First electron affinity
- As: 0.80 eV
- Se: 2.02 eV